Computed values

## Y2BeO4 (space group Pnma)
r2SCAN shifted to the HSE06 gap results
refractive index at 589 nm (along a): 1.85
refractive index at 589 nm (along b): 1.87
refractive index at 589 nm (along c): 1.84

## monoclinic La5Ir2 (space group C2/c), (001) surface, terminated by LaIr over La
r2SCAN meta-GGA results
tensile surface stress averaged over directions: 0.8 N/m

## tetragonal CaIn2Sb (space group I-4m2)
r2SCAN+rVV10 results
formation energy: -0.45 eV per atom

## L10 FeNi (space group P4/mmm)
r2SCAN meta-GGA results
remark: without LO-TO splitting
highest zone-center phonon frequency: 305 cm⁻¹

## SrCa3Ge2 (space group Pmc21)
r2SCAN meta-GGA results
elastic constant (C11): 71.9 GPa
elastic constant (C12): 30.2 GPa
elastic constant (C13): 19.2 GPa
elastic constant (C22): 65.8 GPa
elastic constant (C23): 20.6 GPa
elastic constant (C33): 60.5 GPa

## rhombohedral Pb2Zn4S5Se (space group R3m)
HSE06 hybrid DFT results
remark: without LO-TO splitting
highest zone-center phonon frequency: 326 cm⁻¹

## tetragonal AgIn5Se8 (space group P-42m)
r2SCAN+rVV10 results
net magnetic moment: 0.00 μB per atom

## Bi2Ge3O9 (space group P63/m)
r2SCAN meta-GGA results
strongest infrared line: 754 cm-1
strongest infrared line's intensity: 3110 km/mol
total infrared intensity: 10760 km/mol
highest polar longitudinal frequency: 909 cm-1

## monoclinic YZrPt2 (space group P21/m)
r2SCAN meta-GGA results
elastic constant (C44): 54.1 GPa
elastic constant (C55): 25.7 GPa
elastic constant (C66): 52.2 GPa
elastic constant (C15): 9.3 GPa
elastic constant (C25): 10.7 GPa
elastic constant (C35): 2.4 GPa

## triclinic RbZnBP2O8 (space group P-1), negative charge carriers (e⁻)
HSE06 + spin-orbit coupling results
Seebeck coefficient at 900 K (doping 1e+18 per cm³): -560 μV/K
Seebeck coefficient at 900 K (doping 1e+19 per cm³): -363 μV/K
Seebeck coefficient at 900 K (doping 1e+20 per cm³): -177 μV/K

## tetragonal BaPd4Au8 (space group I4/mmm)
r2SCAN meta-GGA results
electrons per atom (filled shells, Ba 5p): 6.0
band centre from the Fermi level (filled shells, Ba 5p): -13.01 eV
electrons per atom (filled shells, Pd 4d): 9.4
band centre from the Fermi level (filled shells, Pd 4d): -2.32 eV
electrons per atom (filled shells, Au 5d): 9.8
band centre from the Fermi level (filled shells, Au 5d): -3.95 eV

## SrSnBr6 (space group Fm-3m)
SevenNet-0 (machine-learned potential) results
bulk modulus: 15 GPa

## monoclinic La4IrIn2 (space group C2/m)
r2SCAN meta-GGA results
reflectance (450 nm): 44 %
reflectance (550 nm): 52 %
reflectance (633 nm): 52 %
reflectance (650 nm): 52 %

## Hf2TiN3 (space group Immm)
HSE06 hybrid DFT results
lowest optical phonon at the zone centre (negative if imaginary): 131.7 cm⁻¹

## high-pressure hexagonal Li2CO3
r2SCAN meta-GGA results
bulk modulus: 82 GPa
measured: Li2CO3 (C2/c): bulk modulus = 31.5 GPa (powder, high-pressure neutron diffraction)

## orthorhombic BaCoSb2 (space group Cmcm)
r2SCAN+rVV10 results
field gradient Vzz (Ba): -1.44 ×10²¹ V/m²
field gradient's asymmetry (Ba): 0.97
quadrupole coupling size (Ba): 8.23 MHz
highest NQR line (Ba): 4.71 MHz
field gradient Vzz (Co): -2.80 ×10²¹ V/m²
field gradient's asymmetry (Co): 0.39

## tetragonal MnPt2Ag (space group P4/mmm)
r2SCAN meta-GGA results
mean Bader basin volume (Mn): 9.8 Å³
mean Bader basin volume (Pt): 18.5 Å³
mean Bader basin volume (Ag): 15.0 Å³

## tetragonal Sc2Rh4Pt2B (space group I4/mmm)
r2SCAN meta-GGA results
unscreened plasma energy of free electrons: 4.69 eV
least unscreened plasma energy over polarisations: 4.55 eV
lowest plasmon: 20.70 eV
sunlight absorbed by an opaque piece: 42 %
daylight through a 10 nm film: 15 %
width of hyperbolic range: 0.00 eV

## tetragonal Mg3Zn2Ga (space group P4/mmm)
r2SCAN meta-GGA results
electrons per atom (filled shells, Zn 3d): 10
band centre from the Fermi level (filled shells, Zn 3d): -7.71 eV
electrons per atom (filled shells, Ga 4s): 1.6
band centre from the Fermi level (filled shells, Ga 4s): -6.05 eV
electrons per atom (filled shells, Ga 4p): 3.0
band centre from the Fermi level (filled shells, Ga 4p): -3.08 eV

## C4H5LiO2 (space group C2/c), (20-1) surface, ending in H (out of H3CO) over HC, H, C, H2CO (out of H3CO) and LiC, from the bulk band edges
r2SCAN+rVV10 results
surface electron affinity: 2.32 eV

## Cs2PuBr6 (space group P-3m1)
r2SCAN meta-GGA results
remark: doubtful: it includes the strain energy of another functional's geometry
formation energy: -2.03 eV per atom
measured: Cs2PuBr6 (Fm-3m): formation enthalpy = -1698 kJ/mol (298.15 K, selected value of the NEA critical review)

## Sc4Bi3Se (space group Cmmm)
r2SCAN meta-GGA results
elongation of the equilibrium shape: 1.13
flatness of the equilibrium shape: 1.003
share of the equilibrium shape on its main form of face: 69 %
mean surface energy of the equilibrium shape: 0.45 J/m²
formation energy of a 5 nm particle: -0.944 eV per atom
sphericity of the equilibrium shape: 0.80

## Bi2S3 (space group R-3m)
r2SCAN+rVV10 results
density: 6.53 g/cm³
cohesive energy: 3.29 eV/atom
measured: Bi2S3 (Pnma): cohesive energy = 1393.7 kJ/mol (298 K, standard enthalpy of atomisation); Bi2S3 (bismuthinite, Pnma): density = 6.643 g/cm³ (native mineral, specific gravity)

## orthorhombic Ba2MgBi2 (space group Ibam), p-type conduction
r2SCAN + spin-orbit coupling results
remark: The undoped crystal's own electrons and holes change the coefficient by 10 μV/K or more up to 10¹⁸ per cm³ at 600 K and up to 10¹⁹ at 900 K, and the second set's often at heavier doping and lower temperature too. Those values hang on the gap, and on giving electrons and holes the same relaxation time. r2SCAN usually makes a gap too narrow. HSE06 gives these bands a gap of 0.51 eV
highest power factor over relaxation time (with a coefficient of at least 100 microvolt per K, 300 K): 5.8 ×10¹⁰ W/(m K² s)